Computed values

Formula & Space group & Case & Theory & Volume per atom [Å³ per atom] & observed \\
\hline
rhombohedral Th$_3$SiPON & R3m & - & r²SCAN & 21.8 & - \\
orthorhombic K$_2$Ca$_2$IBr$_5$ & Amm2 & - & HSE & 34.7 & - \\
monoclinic NaSiS$_2$ & P2/m & - & r2SCAN+rVV10 & 21.3 & - \\
tetragonal Mg$_3$BN$_3$ & P4/mmm & +1.5% biaxial strain in the (100) plane & LDA & 10.6 & unstrained Mg3BN3 (P63/mmc): volume = 12.46 Å³/atom (diffraction) \\
TiOsSi & Ima2 & - & r²SCAN & 14.2 & - \\
tetragonal Li$_2$BeSiTe$_4$ & I$\bar{4}$ & at 2 GPa & PBEsol+D3(BJ) & 24.3 & - \\
monoclinic LaRuIn & C2/m & - & r²SCAN & 23.7 & - \\
cubic Sc$_4$Ir$_7$Ga$_6$ & Im$\bar{3}$m & - & r²SCAN & 15.9 & - \\
orthorhombic InGaPSb & Pmm2 & +1% biaxial strain in the (100) plane & r²SCAN & 27.6 & - \\
K2CeBr4F2 & C2/m & - & r2SCAN+rVV10 & 28.1 & - \\
tetragonal Sr$_3$Zn$_2$In & P4/mmm & - & r²SCAN & 30.7 & - \\
orthorhombic Hg$_4$ZnSe$_2$Te$_3$ & Imm2 & - & PET-OMAD-S (machine-learned potential) & 30.8 & - \\